## ScCrRh6 in P4/mmm, No. 123
r2SCAN results
mean Bader basin volume (Sc): 9.1 Å³
mean Bader basin volume (Cr): 9.7 Å³
mean Bader basin volume (Rh): 15.8 Å³

## InGaTe2 in I222, No. 23
HSE06 results
computed band gap: 0.5 eV

## L12 Fe3Ga, moments aligned in the same direction
r2SCAN results
volume: 12 Å³ per atom
expt.: Fe3Ga (Pm-3m): volume = 12.45 Å³/atom (diffraction)

## CsPaH2F8 in P-3
HSE06 results
computed least direct gap: 6.78 eV
computed band gap with spin-orbit coupling: 6.46 eV
computed least direct gap with spin-orbit coupling: 6.47 eV

## Ag2In2Te3S in C2, No. 5, In vacancy defect (Vac_In)
r2SCAN+rVV10 with HSE06 band edges results
remark: further charges may be stable
zero phonon line (hole capture at charge -3): 0.81 eV
relaxation energy (hole capture at charge -3): 0.13 eV
emission peak if radiative (hole capture at charge -3): 0.68 eV
emission width at 300 K (hole capture at charge -3): 0.19 eV

## tetragonal CoPt (100)/orthorhombic Cr3C2 (001) interface, coincidence cell 2
r2SCAN+rVV10 results
shortest distance across: 2.20 Å

## FeSiP3O11 in R-3c, No. 167
r2SCAN+U results
remark: without LO-TO splitting
highest zone-center phonon frequency: 1325 cm⁻¹

## In4PBiSb2 in Amm2, No. 38
r2SCAN results
lowest optical phonon at the zone centre (negative if imaginary): 21.19 cm⁻¹

## CrSe2 in P-3m1
r2SCAN+rVV10 results
vibrational free energy (50 K): 28 meV/atom
vibrational free energy (100 K): 24 meV/atom
vibrational free energy (200 K): 3 meV/atom
vibrational free energy (298 K): -29 meV/atom
vibrational free energy (600 K): -170 meV/atom
vibrational free energy (1000 K): -416 meV/atom

## Li2PbNpCl8 in P-1, No. 2
r2SCAN+rVV10 results
site moments (Np): 2.85 μB

## SrLaTiO4 in Aem2, No. 39
r2SCAN+U results
magnetisation: 0.12 T

## ZrSnSe4 in C2/m, No. 12
rVV10 results
bulk modulus: 35 GPa

## wurtsalt ZnZrN2 (11-20), slab thickness = 9.8 Å
HSE06 results
computed band gap: 3.3 eV

## 3R-zirconium(II) chloride
r2SCAN results
formation energy: -2.0 eV per atom
expt.: ZrCl2 (phase not stated): formation enthalpy = -120 kcal/mol (single crystal, 298.15 K)

## Hg4OF6 in P63mc
r2SCAN results
shear modulus: 18.4 GPa
Young's modulus: 51.8 GPa
Poisson ratio: 0.41
density: 9.81 g/cm³
hydrostatic bulk modulus: 97.0 GPa
universal anisotropy index: 0.23

## amorphous La83Zr17 oxide
r2SCAN+rVV10 results
remark: a learned potential made the glass; this method failed its lab check; its conductivities tend to be low
Allen-Feldman thermal conductivity (600 K): 0.842 W/(m K)

## Na3SnSiO4(BO3) in P21/m, No. 11
r2SCAN results
electron mass (along b): 0.45 m_e
electron mass (at 20° from [101]): 0.52 m_e
electron mass (at 9° from [10−1]): 0.56 m_e

## 3R-copper indium oxide
r2SCAN+U+rVV10 results
net magnetic moment: 0.0 μB per atom

## zircon-type ZrSiO4 (100)/tetragonal Bi2O2Se (101) interface
r2SCAN+rVV10 with HSE06 band edges results
valence offset (film less substrate): -4.36 eV

## AsSeCl in P21/m, No. 11, two-dimensional crystal, 1 monolayer
MS2 results
remark: doubtful: it includes the strain energy of another functional's geometry
formation energy: -0.4 eV per atom

## CaPd4Bi in F-43m, No. 216
r2SCAN results
volume: 19 Å³ per atom

## Sr6Bi2Al12O27 in R3, No. 146
r2SCAN shifted to the HSE06 gap results
refractive index at 589 nm (across c): 1.77
refractive index at 589 nm (along c): 1.78

## RbMg4SbBi2 in P4/mmm
r2SCAN+D3(BJ)-ATM results
lowest optical phonon at the zone centre (negative if imaginary): 44.95 cm⁻¹

## BaSm2PtO5 in P4/mbm, Sm on Pt's site
r2SCAN with HSE06 band edges results
remark: 4f levels left out
transition level above valence band (+1/0): 2.70 eV
transition level below conduction band (+1/0): 1.20 eV

## orthorhombic Pt2Ge3 (100)/cubic TaN (100) interface
r2SCAN+rVV10 results
work of separation: 2.09 J/m²
shortest distance across: 2.06 Å
contact potential: 1.59 eV

## C16H16Cl4N2O6U in P-1
r2SCAN+rVV10 results
volume: 12 Å³ per atom
expt.: volume = 12.55 Å³/atom (298 K, diffraction)

## Bi3InO6 in R-3, No. 148, F atom occupying an O lattice site (F_O), 18f (0.06, 0.2, 0.39), growth conditions giving the lowest defect formation energy
r2SCAN with HSE06 band edges results
formation energy with Fermi level at valence band top (charge +1): -1.65 eV
formation energy with Fermi level at valence band top (charge -1): 3.62 eV

## La3GdW6O24 in P1
r2SCAN results
bulk modulus: 65 GPa

## α-cristobalite germanium(IV) oxide, small hole polaron
r2SCAN results
trapping energy: 0.70 eV
level above valence band: 2.06 eV
distortion energy: 1.36 eV
hopping barrier: 0.16 eV

## CsGd2Ag3Se5 in Cmcm, No. 63
r2SCAN+rVV10 results
nearest neighbours (Ag–Se): 2.61 Å
nearest neighbours (Gd–Se): 2.87 Å
nearest neighbours (Cs–Se): 3.57 Å

## Ga2GeTe4 in P-3m1, No. 164
r2SCAN+rVV10 results
computed least direct gap: 0.90 eV

## Ag2MgGeS4 in Pmn21, No. 31, T/K = 300
r2SCAN results
lattice thermal conductivity within one 100 nm grain (a): 1.1 W/(m K)
lattice thermal conductivity within one 100 nm grain (b): 0.51 W/(m K)
lattice thermal conductivity within one 100 nm grain (c): 0.68 W/(m K)